LiSbO2 in C2/c
functional: r2SCAN+rVV10
V/N: 15.1 Å^3/atom

BiNb6S8 in P-3
functional: r2SCAN+rVV10
highest Drude plasma frequency along any direction: 3.29 eV
plasma frequency anisotropy (ωp,max − ωp,min): 1.84 eV

Ca3Co2Ni7 in R-3m, double counting: fixed, kelvin: 600
functional: PBEsol+DMFT at 600 K with a fixed double counting, paramagnetic
PM-state E_gap (DMFT): 0.0 eV
DMFT mass enhancement: 2.5
Sommerfeld parameter γ per f.u. in dynamical mean-field theory (DMFT): 130.6 mJ/(mol K²)
maximum persistent local magnetic moment along one axis in the paramagnetic state (DMFT): 1.1 μB
largest equal-time local moment along one axis in DMFT: 1.64 μB

RhPtNiAl3 in P4mm
functional: DFT-PBEsol
ρλ figure of merit for basal-plane transport: 11.67 10⁻¹⁶ Ω m²
ρ0 × λ (∥ c): 13.16 10⁻¹⁶ Ω m²
Poisson's ratio (Voigt–Reuss–Hill average): 0.348
longitudinal sound speed in the polycrystalline material: 5.525 km s⁻¹
polycrystalline transverse sound velocity: 2.668 km s⁻¹
ΘD (elastic): 379.0 K

BaNiF4 (barium nickel tetrafluoride) in Cmc2_1
functional: r2SCAN+U
maximum local magnetic moment: 1.73 μB
μ_0M_s: 0.00 T
ferromagnetic stabilization energy relative to the lowest competing magnetic order: -31 meV per magnetic atom
expt.: ordered moment 1.96 μB (for Ni, 4.2 K, powder neutron diffraction)

Hg2BO3 in C2/m
functional: DFT-HSE06
theoretical band gap: 3.51 eV

LiAlBiNbO6 in Pm
functional: DFT-PBE
remark: doubtful: it includes the strain energy of another functional's geometry
E_form: -2.27 eV atom⁻¹

TiSe2 (titanium(IV) selenide) in I4_1/amd
functional: DFT-PBE
remark: doubtful: it includes the strain energy of another functional's geometry
E_form: -0.92 eV atom⁻¹

Cs2SBr6 in Fm-3m
functional: r2SCAN+rVV10
density ρ: 4.36 g/cm^3
energy above the convex hull of competing phases: -9 meV per atom
E_coh per atom: 2.49 eV atom⁻¹

Li2V8Au3H7 in I-4m2
functional: DFT-PBEsol
E_form: -0.24 eV atom⁻¹

tetragonal BaNi2As2 (100), 8.3 Å slab
functional: DFT-PBE
vacuum work function: 3.69 eV

Ag8S3O in F-43m
functional: DFT-PBE
density ρ: 5.457 g/cm^3
avg. NN distance rNN: 2.251 Å
cell length a: 10.59 Å
average distance from O to its 4 nearest neighbors: 2.167 Å
average distance from S to its 4 nearest neighbors: 2.334 Å